{"compound": "CO2-III", "space_group": "Cmce", "method": "HSE06+D3", "frequency of the strongest Raman line in HSE06 [cm⁻¹]": 96, "scattering efficiency of the strongest Raman line above 50 cm⁻¹ in HSE06 [10⁻⁹ per cm and steradian]": 155.5, "scattering efficiency of all the Raman lines above 50 cm⁻¹, longitudinal ones aside, in HSE06 [10⁻⁹ per cm and steradian]": 298.6, "share of the strongest Raman line in the spectrum's area, in HSE06 [%]": 52, "highest vibration at Γ, without the longitudinal shift, in HSE06 [cm⁻¹]": 2426, "experiment": "CO2 (alpha-CO2 (cubic), Pa-3): highest zone-centre phonon = 2344 cm⁻¹ (film, 65 K, infrared transmission spectroscopy)"}